DFT results

AgAu4Mg2Pd in P4/mmm by r2SCAN meta-GGA -> position of the reflectivity dip 490 nm, reflectivity at the dip wavelength 56 %
AlCaPt2 in Pmmn by r2SCAN meta-GGA -> stiffness matrix element C11 169 GPa, stiffness matrix element C12 52.0 GPa, stiffness matrix element C13 43.5 GPa, stiffness matrix element C22 107 GPa, stiffness matrix element C23 50.3 GPa, stiffness matrix element C33 92.8 GPa
GaO6Sb3 in Cc by r2SCANh -> formation energy from the elements -1.46 eV per atom
CuNi2Zn5 in I4/mmm by r2SCAN meta-GGA -> Ni 3d orbital occupancy per atom 9.1, DOS-weighted average of E − E_F over occupied Ni 3d states -1.77 eV, Cu 3d orbital occupancy per atom 9.8, DOS-weighted average of E − E_F over occupied Cu 3d states -3.36 eV, Zn 3d orbital occupancy per atom 10, DOS-weighted average of E − E_F over occupied Zn 3d states -7.79 eV
CeCl6MgRb in P-31c by r2SCAN+U -> m*_DOS (electrons) 34 m0, effective density of states at the conduction band edge at 300 K 4.9e+21 per cm³, E(next same-spin CB) − E(lowest CB) 0.00 eV, energy separation to the opposite-spin conduction band minimum 0.83 eV, m_dh* 25 m0, N_v at 300 K 3.2e+21 per cm³
Al–Hf–Sc–O–N glass (21.1 at.% Al, 16.4 at.% Hf, 4.6 at.% Sc, 30.7 at.% O and 27.2 at.% N) by r2SCAN+rVV10 (remark: a learned potential made the glass) -> harmonic heat capacity at 100 K 0.136 kJ/(kg K), harmonic heat capacity at 150 K 0.215 kJ/(kg K), harmonic heat capacity at 200 K 0.282 kJ/(kg K), harmonic heat capacity at 250 K 0.337 kJ/(kg K), harmonic heat capacity at 300 K 0.379 kJ/(kg K), harmonic heat capacity at 400 K 0.434 kJ/(kg K)
hexagonal germanium selenide, n-type carriers by r2SCAN + spin-orbit coupling (remark: The undoped crystal's own electrons and holes change the coefficient by 10 μV/K or more up to 10¹⁹ per cm³ at 300 K, up to 10²⁰ at 600 K and up to 10²⁰ at 900 K, and the second set's often at heavier doping and lower temperature too. Those values hang on the gap, and on giving electrons and holes the same relaxation time. r2SCAN usually makes a gap too narrow. HSE06 gives these bands a gap of 0.21 eV) -> S at carrier concentration 1e+18 cm⁻³ and T = 600 K -102 uV/K, S at carrier concentration 1e+19 cm⁻³ and T = 600 K -137 uV/K, S at carrier concentration 1e+20 cm⁻³ and T = 600 K -201 uV/K, S at carrier concentration 1e+21 cm⁻³ and T = 600 K -86 uV/K
CLa4SSe2 in P2/m by r2SCAN+rVV10 -> reflectance at a wavelength of 450 nm 19 %, reflectance at a wavelength of 550 nm 16 %, reflectance at a wavelength of 633 nm 22 %, reflectance at a wavelength of 650 nm 23 %
BaIn2P2 in P2_1/m, T/K = 300 by r2SCAN+rVV10 -> κ_L,a 2.7 W/mK, lattice thermal conductivity along the b axis 4.8 W/mK, lattice part of the thermal conductivity along c 1.8 W/mK
BaBiCdPSr(110) surface in Cmc2_1, t_film = 13.3 Å by r2SCAN meta-GGA -> surface ionization potential (IP) 2.75 eV
ordered Cd0.75Zn0.25S in P-43m, Li incorporated on the Cd sublattice by r2SCAN with HSE06 band edges -> zero-phonon energy for electron capture at a centre of charge 0 2.02 eV, reorganization energy for electron capture by the q = 0 defect 0.62 eV, avg. phonon energy (e⁻ capture at q = 0) 22 meV, lower bound on the Huang–Rhys factor S for electron capture in charge state 0 27.5, classical electron capture barrier for charge state 0 0.80 eV, emission peak energy for radiative electron capture in charge state 0 1.40 eV
ullmannite-type IrSbSe by r2SCAN meta-GGA -> formation energy from the elements -0.54 eV per atom
C4H10F4GeS2 in P2_1/c, external pressure of 4.5 GPa by HISS -> electron band mass 1.62 m0
B15CaK7O30Y2 in R32 by r2SCAN meta-GGA -> energy above the convex hull 2 meV atom⁻¹, E_coh per atom 6.27 eV per atom, calculated density 2.47 g/cm3
Sm2BiO2 in I4/mmm by r2SCAN meta-GGA -> stiffness matrix element C11 136 GPa, stiffness matrix element C12 65.7 GPa, stiffness matrix element C13 37.2 GPa, stiffness matrix element C33 112 GPa, stiffness matrix element C44 24.1 GPa, stiffness matrix element C66 55.3 GPa
Ca3CoMnO6 in R-3c by r2SCAN meta-GGA -> unit-cell parameter a 9.128 Å, lattice parameter c 10.50 Å, calculated density 4.340 g/cm3, avg. NN distance r_NN 2.043 Å, average distance between Co and its 6 nearest neighbours 2.127 Å [experimental value: a = 9.131, c = 10.579 Å (powder, X-ray diffraction)]
AsGaIn2Sb2 in I-4m2 by r2SCAN meta-GGA -> minimum optical phonon frequency ω_min at the Γ point (imaginary modes negative) 48.13 cm-1
lanthanum stannate in Fd-3m by r2SCAN meta-GGA -> average linear TEC at T = 1000 K 8.5 ×10⁻⁶ K⁻¹, average linear TEC at T = 1300 K 8.6 ×10⁻⁶ K⁻¹
GeLa5Te4 in I4/m by Ziman's formula (on r2SCAN's electron-phonon coupling, with PBEsol's spin-orbit correction) -> temperature coefficient of the phonon-limited resistivity at 300 K (r2SCAN, with any spin-orbit correction) 0.346 % per K
Fe2GaPt9 in P4/mmm by r2SCAN meta-GGA -> asymmetry parameter η of the Fe EFG tensor 1, principal EFG component V_zz at the Ga site 0.33 ×10²¹ V/m², asymmetry parameter η of the Ga EFG tensor 0.81, magnitude of e²qQ/h at the Ga site 1.36 MHz, highest Ga NQR frequency 0.749 MHz
Ca4O19Ta6 in I23, valence-band holes by r2SCAN + spin-orbit coupling -> S at carrier concentration 1e+18 cm⁻³ and T = 300 K 663 uV/K, S at carrier concentration 1e+19 cm⁻³ and T = 300 K 467 uV/K, S at carrier concentration 1e+20 cm⁻³ and T = 300 K 283 uV/K, S at carrier concentration 1e+21 cm⁻³ and T = 300 K 142 uV/K
CrRuIr2 in P4/mmm, on the lattice of NbRuIr2 by r2SCAN meta-GGA (remark: doubtful) -> B_0 190 GPa
Hf2In2Ir3 in R-3m by r2SCAN meta-GGA -> volume per atom 18.8 Å³ per atom
F4MnZn in C2/c by r2SCAN+U -> m*_DOS (electrons) 0.48 m0, effective density of states at the conduction band edge at 300 K 8.4e+18 per cm³, E(next same-spin CB) − E(lowest CB) 2.23 eV, hole mass 5.5 m0, m_dh* 13 m0, N_v at 300 K 1.2e+21 per cm³
lead bromide iodide in Pnma, Tl incorporated on the Pb sublattice, at the defect's most favorable μ limit by r2SCAN+rVV10 with HSE06 band edges -> defect formation energy at the valence band maximum (q = +1) 1.31 eV, defect formation energy at the valence band maximum (q = 0) 1.76 eV, defect formation energy at the valence band maximum (q = -1) 2.30 eV
Sc5Pt4Zn in P4/mmm by MACE-MPA-0 (machine-learned potential) -> isotropic shear modulus μ (Hill approximation) 42.32 GPa, E_Hill 113.2 GPa, elastic stiffness c11 150.4 GPa, elastic stiffness c12 100.6 GPa, elastic stiffness c13 95.91 GPa, elastic stiffness c33 155.1 GPa
O11Se2V2 in C2/c, Dy incorporated on the vanadium sublattice by HSE06 hybrid DFT (remark: 4f levels left out) -> (2+/1+) double donor level above the valence band 0.19 eV, (2+/1+) double donor level below the conduction band 3.55 eV
Mn2CoIn in Imm2 by DFT (PBEsol) -> current-weighted MFP at 300 K 5.1 nm, unsigned degree of spin polarization of the electric current 0.0 %
ordered Si0.5Ge0.5 in I-4m2 by r2SCAN meta-GGA -> volume per atom 16.9 Å³ per atom
F6MnNaV in P312 by DFT (PBEsol) -> formation energy from the elements -2.58 eV per atom
As2BaBeSr in Cm by PET-MAD-S 1.6 (machine-learned potential) -> S-wave velocity of the polycrystalline material 2.396 km s⁻¹, Debye temperature Θ_D from the average sound velocity 258.0 K
F6NaNiTl in P-31c by r2SCAN+U -> one-dimensional rms displacement of Na atoms at 298 K 0.124 Å, one-dimensional rms displacement of Tl atoms at 298 K 0.115 Å, one-dimensional rms displacement of Ni atoms at 298 K 0.102 Å, one-dimensional rms displacement of F atoms at 298 K 0.130 Å